Mg6Y3Ca [P21/m, No. 11] was studied in r2SCAN, where its energy above the convex hull equals 41 meV per atom, its cohesive energy per atom equals 2.55 eV per atom, its total DOS at the Fermi energy equals 0.65 per eV per atom, its unenhanced Sommerfeld coefficient γ equals 15.2 mJ/(mol K²) and its mass per unit volume equals 2.76 g/cm³.

Within r2SCAN, Pd3In2Sb2 [P21/c] is found to have an energy above the convex hull of 78 meV per atom, a cohesive energy per atom of 3.57 eV per atom, a total DOS at the Fermi energy of 0.31 per eV per atom, an unenhanced Sommerfeld coefficient γ of 5.18 mJ/(mol K²), a mass per unit volume of 8.56 g/cm³ and an energy of formation including the spin-orbit interaction of -0.401 eV per atom.

Fe9ZrHf2 [R-3m, No. 166] was studied in r2SCAN, where its energy above the convex hull equals 25 meV per atom, its cohesive energy per atom equals 5.19 eV per atom, its total DOS at the Fermi energy equals 0.39 per eV per atom, its unenhanced Sommerfeld coefficient γ equals 11.2 mJ/(mol K²), its mass per unit volume equals 9.37 g/cm³ and its energy of formation including the spin-orbit interaction equals -0.162 eV per atom.

Within r2SCAN, Hf4CaS8 [R-3m, No. 166] is found to have an energy above the convex hull of 0.0 meV per atom, a cohesive energy per atom of 5.84 eV per atom, a total DOS at the Fermi energy of 0.31 per eV per atom, an unenhanced Sommerfeld coefficient γ of 9.6 mJ/(mol K²), a mass per unit volume of 5.58 g/cm³ and an energy of formation including the spin-orbit interaction of -1.900 eV per atom.

Within r2SCAN, alpha-HgNa is found to have an energy above the convex hull of 0.0 meV per atom, a cohesive energy per atom of 1.04 eV per atom, a total DOS at the Fermi energy of 0.35 per eV per atom, an unenhanced Sommerfeld coefficient γ of 1.68 mJ/(mol K²), a mass per unit volume of 7.39 g/cm³ and an energy of formation including the spin-orbit interaction of -0.294 eV per atom. In experiments on HgNa (Cmcm), the formation enthalpy is -47.3 kJ/mol, or -0.245 eV/atom (powder, 291 K, calorimetry).

Pd2RhSrB [P4/mmm, No. 123] was studied in r2SCAN, where its energy above the convex hull equals 93 meV per atom, its cohesive energy per atom equals 4.83 eV per atom, its total DOS at the Fermi energy equals 0.20 per eV per atom, its unenhanced Sommerfeld coefficient γ equals 2.40 mJ/(mol K²) and its mass per unit volume equals 8.62 g/cm³.

Ag4LaCa2Ba [R-3m, No. 166] was studied in r2SCAN, where its energy above the convex hull equals 38 meV per atom, its cohesive energy per atom equals 2.96 eV per atom, its total DOS at the Fermi energy equals 0.61 per eV per atom, its unenhanced Sommerfeld coefficient γ equals 11.52 mJ/(mol K²) and its mass per unit volume equals 5.80 g/cm³.

Within r2SCAN, GaZn3Ca2 [Fmmm, No. 69] is found to have an energy above the convex hull of 31 meV per atom, a cohesive energy per atom of 2.28 eV per atom, a total DOS at the Fermi energy of 0.52 per eV per atom, an unenhanced Sommerfeld coefficient γ of 7.32 mJ/(mol K²) and a mass per unit volume of 4.49 g/cm³.

Within r2SCAN, MgYSi2 [Pnma, No. 62] is found to have an energy above the convex hull of 80 meV per atom, a cohesive energy per atom of 4.27 eV per atom, a total DOS at the Fermi energy of 0.26 per eV per atom, an unenhanced Sommerfeld coefficient γ of 2.44 mJ/(mol K²) and a mass per unit volume of 3.56 g/cm³.

PtPdRhNb [I-4m2, No. 119] was studied in r2SCAN, where its energy above the convex hull equals 32 meV per atom, its cohesive energy per atom equals 5.99 eV per atom, its total DOS at the Fermi energy equals 0.67 per eV per atom, its unenhanced Sommerfeld coefficient γ equals 6.32 mJ/(mol K²), its mass per unit volume equals 13.62 g/cm³ and its energy of formation including the spin-orbit interaction equals -0.572 eV per atom.

Within r2SCAN, Ti6PdBi2 [P-62m] is found to have an energy above the convex hull of 82 meV per atom, a cohesive energy per atom of 4.32 eV per atom, a total DOS at the Fermi energy of 0.66 per eV per atom, an unenhanced Sommerfeld coefficient γ of 13.95 mJ/(mol K²), a mass per unit volume of 7.88 g/cm³ and an energy of formation including the spin-orbit interaction of -0.212 eV per atom.

EuNaS2 [R-3m, No. 166] was studied in r2SCAN, where its energy above the convex hull equals 38 meV per atom, its cohesive energy per atom equals 4.09 eV per atom, its total DOS at the Fermi energy equals 0.63 per eV per atom, its unenhanced Sommerfeld coefficient γ equals 5.92 mJ/(mol K²) and its mass per unit volume equals 4.17 g/cm³.

Within r2SCAN, Nb2Se3 [C2/m, No. 12] is found to have an energy above the convex hull of 38 meV per atom, a cohesive energy per atom of 5.09 eV per atom, a total DOS at the Fermi energy of 0.37 per eV per atom, an unenhanced Sommerfeld coefficient γ of 4.35 mJ/(mol K²) and a mass per unit volume of 6.76 g/cm³. As measured, Nb2Se3 (Mo2S3 type, P21/m) has a density of 7.012 g/cm³ (X-ray density, X-ray diffraction). As measured, Nb2Se3 (P21/m) has a Sommerfeld coefficient of 9.95 mJ/(mol K²) (by relaxation calorimetry, on a flux-grown single crystal).

SnNi4La2As3 [P-4m2, No. 115] was studied in r2SCAN, where its energy above the convex hull equals 71 meV per atom, its cohesive energy per atom equals 4.65 eV per atom, its total DOS at the Fermi energy equals 0.55 per eV per atom, its unenhanced Sommerfeld coefficient γ equals 12.9 mJ/(mol K²), its mass per unit volume equals 8.01 g/cm³ and its energy of formation including the spin-orbit interaction equals -0.818 eV per atom.

Sn3CuNb5 [P63/mcm, No. 193] was studied in r2SCAN, where its energy above the convex hull equals 3 meV per atom, its cohesive energy per atom equals 5.27 eV per atom, its total DOS at the Fermi energy equals 0.50 per eV per atom, its unenhanced Sommerfeld coefficient γ equals 10.62 mJ/(mol K²), its mass per unit volume equals 8.90 g/cm³ and its energy of formation including the spin-orbit interaction equals -0.177 eV per atom.

Within r2SCAN, GaCo3Sc4 [P4/mmm, No. 123] is found to have an energy above the convex hull of 20 meV per atom, a cohesive energy per atom of 4.54 eV per atom, a total DOS at the Fermi energy of 0.52 per eV per atom, an unenhanced Sommerfeld coefficient γ of 9.84 mJ/(mol K²) and a mass per unit volume of 5.32 g/cm³.

MnCoS2 [P-4m2, No. 115] was studied in r2SCAN+rVV10, where its energy above the convex hull equals 160 meV per atom, its cohesive energy per atom equals 4.29 eV per atom, its total DOS at the Fermi energy equals 0.24 per eV per atom, its unenhanced Sommerfeld coefficient γ equals 2.24 mJ/(mol K²) and its mass per unit volume equals 3.91 g/cm³.

Within r2SCAN, SrCa14Mg [P4/mmm] is found to have an energy above the convex hull of 32 meV per atom, a cohesive energy per atom of 2.02 eV per atom, a total DOS at the Fermi energy of 1.11 per eV per atom, an unenhanced Sommerfeld coefficient γ of 41.9 mJ/(mol K²) and a mass per unit volume of 1.65 g/cm³.

Ir4CuGa3 [I4/mmm] was studied in r2SCAN, where its energy above the convex hull equals 6 meV per atom, its cohesive energy per atom equals 5.46 eV per atom, its total DOS at the Fermi energy equals 0.29 per eV per atom, its unenhanced Sommerfeld coefficient γ equals 5.36 mJ/(mol K²), its mass per unit volume equals 15.96 g/cm³ and its energy of formation including the spin-orbit interaction equals -0.325 eV per atom.

ZnBi2O6 [P42/mnm, No. 136] was studied in r2SCAN, where its energy above the convex hull equals 48 meV per atom, its cohesive energy per atom equals 3.62 eV per atom, its total DOS at the Fermi energy equals 0.04 per eV per atom, its unenhanced Sommerfeld coefficient γ equals 0.81 mJ/(mol K²), its mass per unit volume equals 8.35 g/cm³ and its energy of formation including the spin-orbit interaction equals -0.947 eV per atom.

rhenium hexachloride (ReCl6) [R-3, No. 148] was studied in r2SCAN+rVV10, where its energy above the convex hull equals 0.0 meV per atom, its cohesive energy per atom equals 3.08 eV per atom, its total DOS at the Fermi energy equals 0.50 per eV per atom, its unenhanced Sommerfeld coefficient γ equals 8.19 mJ/(mol K²), its mass per unit volume equals 3.99 g/cm³ and its energy of formation including the spin-orbit interaction equals -0.804 eV per atom.

RuRhO4 [Cmmm, No. 65] was studied in r2SCAN, where its energy above the convex hull equals 0.0 meV per atom, its cohesive energy per atom equals 4.95 eV per atom, its total DOS at the Fermi energy equals 0.24 per eV per atom, its unenhanced Sommerfeld coefficient γ equals 3.42 mJ/(mol K²) and its mass per unit volume equals 7.13 g/cm³.

Ti5VIr6 [Immm] was studied in r2SCAN, where its energy above the convex hull equals 0.0 meV per atom, its cohesive energy per atom equals 6.82 eV per atom, its total DOS at the Fermi energy equals 0.42 per eV per atom, its unenhanced Sommerfeld coefficient γ equals 11.9 mJ/(mol K²), its mass per unit volume equals 13.55 g/cm³ and its energy of formation including the spin-orbit interaction equals -0.913 eV per atom.

Within r2SCAN, Ni3Ti3GeSi2 [P-62m, No. 189] is found to have an energy above the convex hull of 62 meV per atom, a cohesive energy per atom of 5.35 eV per atom, a total DOS at the Fermi energy of 0.59 per eV per atom, an unenhanced Sommerfeld coefficient γ of 12.60 mJ/(mol K²) and a mass per unit volume of 6.25 g/cm³.